Calculated properties

DFT-PBEsol gives Cu2SiSe3 in P21/c (biaxially strained by +1.5% in the (001) plane, cell otherwise fixed) an electron effective mass m* of 0.11 mₑ.
As measured, LiReO4 (P-1) has a volume of 14.47 Å³/atom (diffraction). DFT-r2SCAN predicts that lithium perrhenate (LiReO4) in C2/m has an average volume per atom of 14 Å3/atom.
DFT-r2SCAN gives Ba3In7Ga4 in C2/m a Drude plasma frequency of 3.75 eV, an RMS Fermi velocity of 6.13 ×10⁵ m/s, a ρ0 × λ of 23.2 ×10⁻¹⁶ Ω m², a ħω_p,min of 3.11 eV, a ħω_p (max) of 4.17 eV and a ρλ product along the best axis of 20.4 ×10⁻¹⁶ Ω m².
DFT-r2SCAN predicts that LaPd2Au3 in P6/mmm (remark: metallic, and in good metals electrons carry most of the heat) has a B/G of 2.92, a longitudinal sound velocity vL of 3.83 km s⁻¹, a shear sound velocity of 1.86 km s⁻¹, a vm of 2.09 km s⁻¹, a Debye characteristic temperature of 229 K and an amorphous limit of the lattice thermal conductivity of 0.57 W/m-K.
r2SCAN+rVV10 with HSE06 band edges predicts that the ML HfS2/Sn(101) interface (remark: this method failed a lab check: a barrier's change between two contacts, against spectra) has a Schottky barrier Φn of 0.294 eV and a Schottky barrier Φp of 1.76 eV.
DFT-r2SCAN predicts that antifluorite potassium polonide(111) (thickness t = 19.1 Å) has a surface EA of 1.5 eV.
DFT-r2SCAN gives V3Pd7 in C2/m a 46 component of the elastic stiffness tensor in Voigt notation of -0.8 GPa.
r2SCAN+rVV10 predicts that Tl2CeCu2Se4 in C2/m has an energy separation between the two highest valence bands of 0.24 eV.
r2SCAN shifted to the HSE06 gap+SOC predicts that Bi3AlTe6 in Cmc21 has a calculated E_onset − Eg of 0.16 eV, an optical absorption edge at 10 μm⁻¹ (direct transitions only) of 0.80 eV, a coefficient of direct absorption for 589 nm light of 62 per μm and a theoretical maximum power conversion efficiency of a 0.5 μm thick solar cell from direct absorption of 10.3 %.
r2SCAN+rVV10 with HSE06 band edges gives body-centered cubic Nb(110) on top of orthorhombic SiSe2(010) (remark: this method failed a lab check: a barrier's change between two metals on one substrate) a Schottky barrier Φn of 1.32 eV and a Schottky barrier Φp of 1.34 eV.
DFT-r2SCAN predicts that LiAlB2O5 in C2/c has a 11 component of the elastic stiffness tensor in Voigt notation of 71.4 GPa, a 12 component of the elastic stiffness tensor in Voigt notation of 60.6 GPa, a 13 component of the elastic stiffness tensor in Voigt notation of 36.4 GPa, a 22 component of the elastic stiffness tensor in Voigt notation of 85.6 GPa, a 23 component of the elastic stiffness tensor in Voigt notation of 28.1 GPa and a 33 component of the elastic stiffness tensor in Voigt notation of 154 GPa.
DFT-r2SCAN predicts that NiRh4Ir7 in P-1 has an average volume per atom of 14 Å3/atom.